Computed values

Task: estimate the r2SCAN result for Cr₂HfMn₂Ti (Imm2) (remark: the magnetic order is undecided).
Answer: largest atomic magnetic moment 2.69 μ_B, μ0M 0.00 T and spin polarization ratio at the Fermi energy (absolute value) 3 %

Q: What does r2SCAN+U give for Fe2InO4 (Cm)?
A: The largest atomic magnetic moment is 3.82 μ_B, the μ0M is 0.32 T and the min(E_non-FM) − EFM is -115 meV per magnetic atom.

Q: What does r2SCAN+U+rVV10 give for Co₂NiO₆Sn (R3)?
A: The largest atomic magnetic moment is 1.65 μ_B and the min(E_non-FM) − EFM is 2 meV per magnetic atom.

Task: estimate the r2SCAN result for C₂Mn₂TmY (P4̄m2) (remark: 4f moments left out).
Answer: largest atomic magnetic moment 2.88 μ_B, μ0M 0.00 T, spin polarization ratio at the Fermi energy (absolute value) 0.00 % and min(E_non-FM) − EFM -130 meV per magnetic atom

Task: estimate the r2SCAN+rVV10 result for Se₄VW (Pmmn).
Answer: largest atomic magnetic moment 0.81 μ_B, μ0M 0.00 T and min(E_non-FM) − EFM -20 meV per magnetic atom

Q: What does r2SCAN give for Ir₂O₁₂Sc₂Sr₃ (P4₂/n)?
A: The largest atomic magnetic moment is 1.06 μ_B, the μ0M is 0.00 T and the min(E_non-FM) − EFM is -119 meV per magnetic atom.

Q: What does r2SCAN give for AsCoK (P4/nmm)?
A: The largest atomic magnetic moment is 0.94 μ_B, the μ0M is 0.00 T, the spin polarization ratio at the Fermi energy (absolute value) is 0.00 % and the min(E_non-FM) − EFM is -20 meV per magnetic atom.

Task: estimate the r2SCAN result for FrNiO₂ (Cmce).
Answer: largest atomic magnetic moment 1.68 μ_B, μ0M 0.00 T and min(E_non-FM) − EFM -137 meV per magnetic atom

Task: estimate the r2SCAN result for W3CrPt8 (Cmmm) (remark: the magnetic order is undecided).
Answer: largest atomic magnetic moment 2.76 μ_B, μ0M 0.14 T, spin polarization ratio at the Fermi energy (absolute value) 0.00 % and min(E_non-FM) − EFM 0.0 meV per magnetic atom

Task: estimate the r2SCAN result for Mn₅Pd₃ (Cmmm).
Answer: largest atomic magnetic moment 4.14 μ_B, μ0M 0.30 T, spin polarization ratio at the Fermi energy (absolute value) 47 % and min(E_non-FM) − EFM -118 meV per magnetic atom

Task: estimate the r2SCAN result for CaReO3 (R-3c).
Answer: largest atomic magnetic moment 1.20 μ_B, μ0M 0.00 T and min(E_non-FM) − EFM -418 meV per magnetic atom

Task: estimate the r2SCAN result for Gd₂IrO₅ (P4₂/m) (remark: the magnetic order is undecided).
Answer: largest atomic magnetic moment 6.85 μ_B, μ0M 0.10 T, spin polarization ratio at the Fermi energy (absolute value) 100 % and min(E_non-FM) − EFM -4 meV per magnetic atom

Task: estimate the r2SCAN+rVV10 result for CoMoS₆Ti (Pm).
Answer: largest atomic magnetic moment 1.12 μ_B and spin polarization ratio at the Fermi energy (absolute value) 54 %

Q: What does r2SCAN give for Al₈CuFe₆Pd (P4/mmm) (remark: the magnetic order is undecided)?
A: The largest atomic magnetic moment is 2.52 μ_B, the μ0M is 0.27 T, the spin polarization ratio at the Fermi energy (absolute value) is 28 % and the min(E_non-FM) − EFM is -67 meV per magnetic atom.

Task: estimate the r2SCAN result for KHf3Ti6Sn2Bi3 (C2/m).
Answer: largest atomic magnetic moment 0.98 μ_B, μ0M 0.00 T and spin polarization ratio at the Fermi energy (absolute value) 0.00 %

Q: What does r2SCAN give for Zr2FeZn (Fm-3m)?
A: The largest atomic magnetic moment is 1.96 μ_B, the μ0M is 0.05 T, the spin polarization ratio at the Fermi energy (absolute value) is 18 % and the min(E_non-FM) − EFM is 125 meV per magnetic atom.

Q: What does r2SCAN+U give for low-temperature tetragonal CoLa₂O₄?
A: The largest atomic magnetic moment is 2.47 μ_B, the μ0M is 0.00 T and the min(E_non-FM) − EFM is -84 meV per magnetic atom.
Experiment gives CoLa2O4 (Cmce) an ordered moment of 2.9 μB (for Co).

Q: What does r2SCAN give for Na2AgF4 (P21/c) (remark: the magnetic order is undecided)?
A: The largest atomic magnetic moment is 0.56 μ_B, the μ0M is 0.12 T and the min(E_non-FM) − EFM is -1 meV per magnetic atom.

Q: What does r2SCAN+U give for MnO₃Ti-II?
A: The largest atomic magnetic moment is 4.16 μ_B, the μ0M is 0.00 T and the min(E_non-FM) − EFM is -22 meV per magnetic atom.
Measurements on it find an ordered moment of 3.9 μB (for Mn, 2 K, neutron diffraction).

Q: What does r2SCAN give for Au₂₀Co₁₈Ge₃ (I4/mmm)?
A: The largest atomic magnetic moment is 2.11 μ_B and the spin polarization ratio at the Fermi energy (absolute value) is 45 %.

Q: What does r2SCAN give for Fe₃Pd₂ (I4/mmm)?
A: The largest atomic magnetic moment is 3.27 μ_B, the μ0M is 1.72 T, the spin polarization ratio at the Fermi energy (absolute value) is 56 % and the min(E_non-FM) − EFM is 54 meV per magnetic atom.

Q: What does r2SCAN give for CoGa₃Ni₂Ti₃ (P6̄)?
A: The largest atomic magnetic moment is 0.89 μ_B, the μ0M is 0.02 T, the spin polarization ratio at the Fermi energy (absolute value) is 11 % and the min(E_non-FM) − EFM is 5 meV per magnetic atom.

Task: estimate the r2SCAN+rVV10 result for Ni₃Te₈V₅ (Pm) (remark: the magnetic order is undecided).
Answer: largest atomic magnetic moment 1.84 μ_B, μ0M 0.03 T, spin polarization ratio at the Fermi energy (absolute value) 40 % and min(E_non-FM) − EFM -21 meV per magnetic atom

Q: What does r2SCAN+U give for Al₂FeGaMg₂O₈ (Imm2)?
A: The largest atomic magnetic moment is 3.81 μ_B, the μ0M is 0.00 T and the min(E_non-FM) − EFM is -15 meV per magnetic atom.

Task: estimate the r2SCAN result for Ba₂Mn₂O₅ (Imma) (remark: the magnetic order is undecided).
Answer: largest atomic magnetic moment 3.51 μ_B, μ0M 0.71 T, spin polarization ratio at the Fermi energy (absolute value) 100 % and min(E_non-FM) − EFM 3 meV per magnetic atom

Q: What does r2SCAN give for BY₅ (R3̄m) (remark: the magnetic order is undecided)?
A: The largest atomic magnetic moment is 0.42 μ_B, the μ0M is 0.18 T, the spin polarization ratio at the Fermi energy (absolute value) is 4 % and the min(E_non-FM) − EFM is 0.0 meV per magnetic atom.

Task: estimate the r2SCAN+U result for NiAu2ZrO4 (P-1).
Answer: largest atomic magnetic moment 1.68 μ_B, μ0M 0.00 T and min(E_non-FM) − EFM -2 meV per magnetic atom

Q: What does r2SCAN+U+rVV10 give for Cs2MgV8Si16O46 (P1) (remark: the magnetic order is undecided)?
A: The largest atomic magnetic moment is 1.68 μ_B, the μ0M is 0.00 T, the spin polarization ratio at the Fermi energy (absolute value) is 0.00 % and the min(E_non-FM) − EFM is -15 meV per magnetic atom.

Task: estimate the r2SCAN result for Ni4Pd3Cu (P4/mmm) (remark: the magnetic order is undecided).
Answer: largest atomic magnetic moment 0.89 μ_B, μ0M 0.44 T, spin polarization ratio at the Fermi energy (absolute value) 54 % and min(E_non-FM) − EFM 1 meV per magnetic atom

Task: estimate the r2SCAN result for Nb6AlSn (Pm-3) (remark: the magnetic order is undecided).
Answer: largest atomic magnetic moment 0.11 μ_B, μ0M 0.11 T, spin polarization ratio at the Fermi energy (absolute value) 6 % and min(E_non-FM) − EFM 1 meV per magnetic atom

Task: estimate the r2SCAN result for CoFe₅HfSc₂ (P3̄m1).
Answer: largest atomic magnetic moment 2.57 μ_B, μ0M 0.92 T, spin polarization ratio at the Fermi energy (absolute value) 19 % and min(E_non-FM) − EFM 121 meV per magnetic atom

Task: estimate the r2SCAN result for Mo₃S₈V (P6̄m2) (remark: the magnetic order is undecided).
Answer: largest atomic magnetic moment 0.92 μ_B, μ0M 0.05 T, spin polarization ratio at the Fermi energy (absolute value) 54 % and min(E_non-FM) − EFM 0.0 meV per magnetic atom